According to lab measurements, Bi5IO7 (Ibca, 104 atoms per cell, diffraction) has a unit cell volume of 2001 Å³.
In the laboratory, CuCl (nantokite, zincblende, F-43m, Z = 4) shows a unit cell volume of 159 Å³.